Calculated properties

With DFT-HSE06, we obtain for Ba2In2Si3O10S (Pca21) a calculated band gap of 4.45 eV. In the lab, Ba2In2Si3O10S (orthorhombic) shows a band gap of 4.64 eV.
With rSCAN, we obtain for Cs4N6BrCl (Cmmm) a calculated band gap of 4.45 eV.
Calculations on monoclinic GaV3O8 (Cm, monoclinic) with r2SCAN+U+rVV10 yield a calculated band gap of 0.61 eV.
Calculations on triclinic Sr2NpO5(OH) (P1, triclinic) with DFT-HSE06 yield a calculated band gap of 3.09 eV.
Calculations on tetragonal LaCoC2 (P41, tetragonal) with DFT-r2SCAN yield a calculated band gap of 0.00 eV.
With DSH, we obtain for scheelite-type CaMoO4 (I41/a) a calculated band gap of 6.17 eV. Measurements on it find a band gap of 4.5 eV (tetragonal scheelite, single crystal, optical absorption).
Calculations on the trigonal PdAuCuSn2 (11-20) surface (P3m1, trigonal) (8.8 Å film) with DFT-HSE06 yield a calculated band gap of 0.00 eV.
Calculations on MgCd2HgSeTe3 (Cm) with M11 yield a calculated band gap of 5.49 eV.
Calculations on tetragonal In2AlP2As (I-4m2, tetragonal) (-1.6% biaxial strain in the (001) plane) with DFT-HSE06 yield a calculated band gap of 1.76 eV.
With DFT-HSE06, we obtain for orthorhombic Ga(SH)S (Pna21, orthorhombic) a calculated band gap of 3.68 eV.
Calculations on C2H6Hg (P21/c) (at 2 GPa) with r2SCAN+rVV10 yield a calculated band gap of 4.48 eV.
Calculations on rhombohedral SrMg2Au2Sn2 (R-3m, rhombohedral) with DFT-HSE06 yield a calculated band gap of 0.00 eV.
Calculations on triclinic YAgMo2O8 (silver yttrium molybdate) (P-1, triclinic) with DFT-HSE06 yield a calculated band gap of 3.09 eV.
Calculations on tetragonal MgCu2I4 (I-42m, tetragonal) with PBEsol+D3(BJ) yield a calculated band gap of 2.25 eV.
With DFT-HSE06, we obtain for BaIn2SnO6 (R3) a calculated band gap of 2.66 eV.
With r2SCAN+rVV10, we obtain for Cs3Pb2CdBr9 (P-3m1) a calculated band gap of 2.48 eV.
With DFT-r2SCAN, we obtain for tetragonal MgAg2SnS4 (P-42m, tetragonal) (-3% biaxial strain in the (001) plane) a calculated band gap of 0.99 eV.
With DFT-HSE06, we obtain for monoclinic FrHBr2 (C2/c, monoclinic) a calculated band gap of 5.50 eV.
With DFT-HSE06, we obtain for monoclinic NaCo(SO4)2 (C2/m, monoclinic) a calculated band gap of 2.24 eV.
With r2SCAN+rVV10, we obtain for trigonal Mg2Ga2Te2S3 (P-3m1, trigonal) a calculated band gap of 1.59 eV.
With DFT-HSE06, we obtain for triclinic CuAgCdSiSe2Te2 (P1, triclinic) (on the lattice of CuAgCdGeSe2Te2) a calculated band gap of 1.14 eV.
With WC, we obtain for monoclinic BaCoSeSO8 (Cm, monoclinic) a calculated band gap of 0.44 eV.
With DFT-HSE06, we obtain for cubic Lu3RhO6 (Ia-3, cubic) a calculated band gap of 2.96 eV.
With DFT-r2SCAN, we obtain for orthorhombic TlPd2F5 (Imma, orthorhombic) a calculated band gap of 0.69 eV.